Compound, Symmetry, Theory, Result, lab value
Pd8PtZn2, No. 12, DFT (r2SCAN), E above hull 13 meV atom⁻¹; cohesive energy per atom 4.03 eV atom⁻¹; DOS at E_F 1.08 per eV per atom; unenhanced Sommerfeld coefficient γ 27.9 mJ/(mol K²); crystal density 12.13 g cm⁻³; ΔE_f with SOC -0.261 eV atom⁻¹, -
Ca3Ir2Ge2, No. 57, DFT (r2SCAN), E above hull 0.0 meV atom⁻¹; cohesive energy per atom 4.80 eV atom⁻¹; DOS at E_F 0.32 per eV per atom; unenhanced Sommerfeld coefficient γ 5.32 mJ/(mol K²); crystal density 7.16 g cm⁻³; ΔE_f with SOC -0.753 eV atom⁻¹, -
ScNi3C, No. 221, DFT (r2SCAN), E above hull 89 meV atom⁻¹; cohesive energy per atom 5.36 eV atom⁻¹; DOS at E_F 0.64 per eV per atom; unenhanced Sommerfeld coefficient γ 7.55 mJ/(mol K²); crystal density 6.83 g cm⁻³, -
C16H22Fe3N2O20P4, No. 2, r2SCAN+rVV10, E above hull 190 meV atom⁻¹; cohesive energy per atom 4.91 eV atom⁻¹; DOS at E_F 0.15 per eV per atom; unenhanced Sommerfeld coefficient γ 23.4 mJ/(mol K²); crystal density 2.18 g cm⁻³, -
hexagonal close-packed sodium (Na), -, DFT (r2SCAN), E above hull 0.0 meV atom⁻¹; cohesive energy per atom 1.08 eV atom⁻¹; DOS at E_F 0.46 per eV per atom; unenhanced Sommerfeld coefficient γ 1.08 mJ/(mol K²); crystal density 1.01 g cm⁻³, "density 1.009 g/cm³ (hcp, 5 K, X-ray); Na (bcc, Im-3m): cohesive energy 1.13 eV per atom; Na (phase not stated): Sommerfeld coefficient 1.38 mJ/(mol K²) (polycrystal, as first cast; partly transformed to low-temperature phase, low-temperature calorimetry)"
HfTa4Mn5, P4/mmm, DFT (r2SCAN), E above hull 38 meV atom⁻¹; cohesive energy per atom 5.53 eV atom⁻¹; DOS at E_F 0.40 per eV per atom; unenhanced Sommerfeld coefficient γ 9.4 mJ/(mol K²); crystal density 13.61 g cm⁻³; ΔE_f with SOC -0.113 eV atom⁻¹, -
CsMnUS4, No. 11, r2SCAN+rVV10, E above hull 51 meV atom⁻¹; cohesive energy per atom 4.66 eV atom⁻¹; DOS at E_F 0.33 per eV per atom; unenhanced Sommerfeld coefficient γ 5.53 mJ/(mol K²); crystal density 5.01 g cm⁻³; ΔE_f with SOC -1.440 eV atom⁻¹, -
Ni3S2 (trinickel disulfide), No. 113, DFT (r2SCAN), E above hull 40 meV atom⁻¹; cohesive energy per atom 4.37 eV atom⁻¹; DOS at E_F 0.67 per eV per atom; unenhanced Sommerfeld coefficient γ 7.85 mJ/(mol K²); crystal density 5.98 g cm⁻³, "Ni3S2 (R32): cohesive energy 4.3 eV per atom, Sommerfeld coefficient 8.1 mJ/(mol K²) (at low temperatures, by heat-pulse calorimetry), density 5.87 g/cm³"
Ca2Zn7Al, P-4m2, DFT (r2SCAN), E above hull 19 meV atom⁻¹; cohesive energy per atom 2.08 eV atom⁻¹; DOS at E_F 0.40 per eV per atom; unenhanced Sommerfeld coefficient γ 9.4 mJ/(mol K²); crystal density 5.03 g cm⁻³, -
ordered Ba0.75Sr0.25In, No. 123, DFT (r2SCAN), E above hull 41 meV atom⁻¹; cohesive energy per atom 2.72 eV atom⁻¹; DOS at E_F 0.11 per eV per atom; unenhanced Sommerfeld coefficient γ 0.54 mJ/(mol K²); crystal density 5.25 g cm⁻³, -
SrRh6Si3As, No. 187, DFT (r2SCAN), E above hull 60 meV atom⁻¹; cohesive energy per atom 5.48 eV atom⁻¹; DOS at E_F 0.32 per eV per atom; unenhanced Sommerfeld coefficient γ 8.4 mJ/(mol K²); crystal density 8.69 g cm⁻³, -
Ti6NiPt5, No. 12, DFT (r2SCAN), E above hull 36 meV atom⁻¹; cohesive energy per atom 5.98 eV atom⁻¹; DOS at E_F 0.64 per eV per atom; unenhanced Sommerfeld coefficient γ 18.0 mJ/(mol K²); crystal density 12.15 g cm⁻³; ΔE_f with SOC -0.873 eV atom⁻¹, -